{"formula": "AuAl2", "sg": "Fm-3m", "case": "on the lattice of AuIn2", "xc": "WC", "mean density of states in a window of roughly ±0.2 eV centred on EF [states/eV per atom]": 0.397, "average electron speed at the Fermi level [10⁵ m/s]": 9.823}
{"formula": "Ir2 La1", "sg": "Fd-3m, no. 227", "xc": "PBE", "remark": "doubtful", "mean density of states in a window of roughly ±0.2 eV centred on EF [states/eV per atom]": 0.544}
{"formula": "hcp Re", "sg": "P63/mmc", "xc": "r2SCAN", "mean density of states in a window of roughly ±0.2 eV centred on EF [states/eV per atom]": 0.726, "average electron speed at the Fermi level [10⁵ m/s]": 5.225}
{"formula": "kotulskite (PdTe)", "sg": "P63/mmc, no. 194", "xc": "PBE", "mean density of states in a window of roughly ±0.2 eV centred on EF [states/eV per atom]": 0.509, "average electron speed at the Fermi level [10⁵ m/s]": 5.705}
{"formula": "AlB2-type HfB2", "sg": "P6/mmm, no. 191", "xc": "r2SCAN", "mean density of states in a window of roughly ±0.2 eV centred on EF [states/eV per atom]": 0.097, "ħω_p (directional average) [eV]": 4.856, "Drude plasma frequency for light polarized in the basal plane [eV]": 4.921, "orientationally averaged ρλ figure of merit [10⁻¹⁶ Ω m²]": 21.50, "basal-plane ρλ [10⁻¹⁶ Ω m²]": 20.95, "out-of-plane (c-axis) ρλ product [10⁻¹⁶ Ω m²]": 22.68}
{"formula": "L12 Pt3Sn", "xc": "SCAN", "mean density of states in a window of roughly ±0.2 eV centred on EF [states/eV per atom]": 0.294, "average electron speed at the Fermi level [10⁵ m/s]": 3.370}
{"formula": "AuIn2", "sg": "Fm-3m", "xc": "r2SCAN", "mean density of states in a window of roughly ±0.2 eV centred on EF [states/eV per atom]": 0.335, "average electron speed at the Fermi level [10⁵ m/s]": 11.89, "ħω_p (directional average) [eV]": 7.567, "orientationally averaged ρλ figure of merit [10⁻¹⁶ Ω m²]": 11.08}
{"formula": "L12 CrPt3", "lab value": "ordered moment = 2.88 μB (for Cr, polarized neutron diffraction)", "xc": "LDA", "mean density of states in a window of roughly ±0.2 eV centred on EF [states/eV per atom]": 1.135, "spin polarization around the Fermi energy [%]": 59.86, "maximum local spin moment [Bohr magnetons]": 2.471}
{"formula": "In1 N1 Ni3", "sg": "Pm-3m, no. 221", "xc": "TPSS", "mean density of states in a window of roughly ±0.2 eV centred on EF [states/eV per atom]": 0.390}
{"formula": "CaF2-type CoSi2", "case": "at 5 GPa", "xc": "PBE", "mean density of states in a window of roughly ±0.2 eV centred on EF [states/eV per atom]": 0.339, "average electron speed at the Fermi level [10⁵ m/s]": 7.508}
{"formula": "ordered ZrSi0.5Ge0.5(010) slab", "sg": "P21/m, no. 11", "case": "d_slab = 7.7 Å", "xc": "LDA", "mean density of states in a window of roughly ±0.2 eV centred on EF [states/eV per atom]": 0.521}
{"formula": "Li1 Pd2 Sn1", "sg": "Fm-3m, no. 225", "xc": "PBEsol", "mean density of states in a window of roughly ±0.2 eV centred on EF [states/eV per atom]": 0.399, "average electron speed at the Fermi level [10⁵ m/s]": 8.626, "polycrystalline shear modulus in the Voigt-Reuss-Hill approximation [GPa]": 24.26, "VRH-averaged elastic modulus E [GPa]": 68.38, "elastic tensor component C11 [GPa]": 131.1, "elastic tensor component C12 [GPa]": 123.3}
{"formula": "Al1 Cu1", "sg": "R-3m, no. 166", "xc": "r2SCAN", "mean density of states in a window of roughly ±0.2 eV centred on EF [states/eV per atom]": 0.293, "average electron speed at the Fermi level [10⁵ m/s]": 9.754}
{"formula": "fluorite-type PtSn2", "xc": "PBEsol", "mean density of states in a window of roughly ±0.2 eV centred on EF [states/eV per atom]": 0.347, "average electron speed at the Fermi level [10⁵ m/s]": 8.803, "ħω_p (directional average) [eV]": 5.859, "orientationally averaged ρλ figure of merit [10⁻¹⁶ Ω m²]": 13.97}
{"formula": "Al1 Cu1 Pt2", "sg": "P4/mmm, no. 123", "xc": "LDA", "mean density of states in a window of roughly ±0.2 eV centred on EF [states/eV per atom]": 0.182}
{"formula": "Sc2BGe2", "sg": "I4/mmm", "xc": "PBE", "mean density of states in a window of roughly ±0.2 eV centred on EF [states/eV per atom]": 0.521}
{"formula": "Bi2 Rb1", "sg": "Fd-3m, no. 227", "case": "in the unit cell of KBi2", "xc": "LDA", "remark": "doubtful", "mean density of states in a window of roughly ±0.2 eV centred on EF [states/eV per atom]": 0.285}
{"formula": "Cu2 Si2 Sr1", "sg": "I4/mmm, no. 139", "xc": "PBEsol", "mean density of states in a window of roughly ±0.2 eV centred on EF [states/eV per atom]": 0.319, "polycrystalline shear modulus in the Voigt-Reuss-Hill approximation [GPa]": 60.97, "VRH-averaged elastic modulus E [GPa]": 150.5, "elastic tensor component C11 [GPa]": 183.2, "elastic tensor component C12 [GPa]": 31.67, "elastic tensor component C13 [GPa]": 63.47}
{"formula": "IrCu", "sg": "P-6m2", "xc": "RPBE", "mean density of states in a window of roughly ±0.2 eV centred on EF [states/eV per atom]": 1.237, "average electron speed at the Fermi level [10⁵ m/s]": 2.949, "ħω_p (directional average) [eV]": 5.939, "Drude plasma frequency for light polarized in the basal plane [eV]": 6.772, "Drude plasma frequency for light polarized along c [eV]": 3.755, "orientationally averaged ρλ figure of merit [10⁻¹⁶ Ω m²]": 6.940}
{"formula": "Al3 Ni1 Pt1 Rh1", "sg": "P4mm, no. 99", "xc": "PBE", "mean density of states in a window of roughly ±0.2 eV centred on EF [states/eV per atom]": 0.369}
{"formula": "Heusler HfAu2In", "xc": "r2SCAN", "mean density of states in a window of roughly ±0.2 eV centred on EF [states/eV per atom]": 0.291, "average electron speed at the Fermi level [10⁵ m/s]": 8.527}
{"formula": "B2 AuZn", "xc": "r2SCAN", "mean density of states in a window of roughly ±0.2 eV centred on EF [states/eV per atom]": 0.222, "average electron speed at the Fermi level [10⁵ m/s]": 15.90, "ħω_p (directional average) [eV]": 9.725, "orientationally averaged ρλ figure of merit [10⁻¹⁶ Ω m²]": 8.190}
{"formula": "A15 Ti3Sb", "xc": "MS2", "mean density of states in a window of roughly ±0.2 eV centred on EF [states/eV per atom]": 1.561}
{"formula": "C1 Hf1 N1 Ti1", "sg": "P3m1, no. 156", "xc": "r2SCAN", "mean density of states in a window of roughly ±0.2 eV centred on EF [states/eV per atom]": 0.344, "average electron speed at the Fermi level [10⁵ m/s]": 4.511, "ħω_p (directional average) [eV]": 4.304, "Drude plasma frequency for light polarized in the basal plane [eV]": 3.609, "Drude plasma frequency for light polarized along c [eV]": 5.433, "orientationally averaged ρλ figure of merit [10⁻¹⁶ Ω m²]": 13.23}